[experimental] KNb4O6 (P4/mmm, 11 atoms per cell, diffraction): unit cell volume = 141.5 Å³
[experimental] Tl (β, bcc (A2), Im-3m, 2 atoms per cell): unit cell volume = 58.19 Å³
[experimental] GdVO3 (Pnma, Z = 4, 295 K): unit cell volume = 227.7 Å³
[experimental] NiSbS (P213, Z = 4, X-ray diffraction): unit cell volume = 209 Å³
[experimental] K2Mn2P2O7F2 (Pbcn, 60 atoms per cell, diffraction): unit cell volume = 831.2 Å³
[experimental] Ba14LiN6Na14 (Fm-3m, 140 atoms per cell, 293 K): unit cell volume = 5636 Å³
[experimental] KHoO2 (α-NaFeO2 type, R-3m, hexagonal axes, 12 atoms per cell, X-ray powder diffraction): unit cell volume = 191.4 Å³
[experimental] LaClO (P4/nmm, Z = 2, 293 K, diffraction): unit cell volume = 116.8 Å³
[experimental] Mg3Nb6O11 (P-3m1, Z = 1, single crystal, single-crystal X-ray diffraction): unit cell volume = 236 Å³
[experimental] Cs2HfF6 (P-3m1, Z = 1, diffraction): unit cell volume = 176.8 Å³
[experimental] Ag3CuS2 (jalpaite, I41/amd, Z = 8): unit cell volume = 884.3 Å³
[experimental] EuRu4B4 (LuRu4B4 type, I41/acd, 72 atoms per cell): unit cell volume = 840.5 Å³